Simulation summary

D023 ZrAl3 (space group I4/mmm) by r²SCAN+D4 => E_f -0.52 eV atom⁻¹; vs lab value: formation enthalpy = -206.4 kJ/mol (D023 tetragonal (tI16), 298 K, solution calorimetry in liquid Al)